According to LDA, B1 NbC has a volume of 11 Å³ per atom. In experiments on it, the volume is 11.16 Å³/atom (diffraction).
At the HSE06 level, ThCdSbN [P4/nmm, No. 129] shows an energy of formation of -1.1 eV per atom.
At the r2SCAN+U level, Ni7O8 [P4/mmm, No. 123] shows a largest atomic moment of 1.70 μB and a size of the spin polarisation at Fermi level of 74 %.
According to HSE06@PBE, N substituting for O (next to 1 Ge and 2 Si) in GeSiO4 [Pmn21] (6.25% N) (remark: doubtful) has a calculated widest gap near the Fermi level of 2.657 eV.
At the GGA-PBEsol level, wurtzite InN [P63mc] (-1.5% biaxial strain in the (0001) plane) shows a shear modulus (Hill average) of 53.35 GPa, a Young's modulus (Hill average) of 142.9 GPa, an elastic constant C11 of 225.4 GPa, an elastic constant C12 of 120.1 GPa, an elastic constant C13 of 97.02 GPa and an elastic constant C33 of 250.5 GPa. As measured, InN (P63mc) has a C11 of 225 GPa (film, grazing-incidence inelastic x-ray scattering), a C13 of 108 GPa (film, grazing-incidence inelastic x-ray scattering) and a C33 of 265 GPa (film, grazing-incidence inelastic x-ray scattering). As measured, unstrained InN (wurtzite, P63mc) has a C12 of 104 GPa (300 K).
According to r2SCAN+U, Mn18VO20 [P-42m, No. 111] has a density of 4.30 g/cm³ and an energy above competing phases of 33 meV/atom.
According to r2SCAN, of the electrons alone, at long wavelengths, RbI2Br [Pnma, No. 62] has a birefringence of 0.680 and a refractive index of 2.088.
At the LDA level, rock-salt BaTe [Fm-3m] (+2% biaxial strain in the (110) plane) shows a volume of 42 Å³ per atom. Experiment gives unstrained BaTe (Fm-3m) a volume of 42.62 Å³/atom (diffraction).